Computed values

Crystal  Symmetry  Theory  Result  expt.
hafnium molybdenum nitride HfMoN  P3m1  r2SCAN meta-GGA  formation energy -0.85 eV atom⁻¹  -
AgInTe₂ (silver indium ditelluride)  I4̄2d  SevenNet-l3i5 (machine-learned potential)  B0 35 GPa  bulk modulus 34.01 GPa (powder)
zirconium boride Zr₂B  P6₃/mmc  r2SCAN meta-GGA  theoretical density 6.28 g/cm^3; E_coh per atom 6.33 eV atom⁻¹; DOS at EF 0.83 per eV per atom  -
NbP (niobium monophosphide)  P6̄m2  DFT-LDA  D(E) averaged from about 0.2 eV below to about 0.2 eV above EF 0.301 states/eV per atom; mean magnitude of the group velocity on the Fermi surface 3.108 10⁵ m/s; Voigt–Reuss–Hill shear modulus 122.4 GPa; aggregate Young's modulus Y (VRH) 306.7 GPa; second-order elastic constant C11 287.4 GPa; second-order elastic constant C12 126.5 GPa  -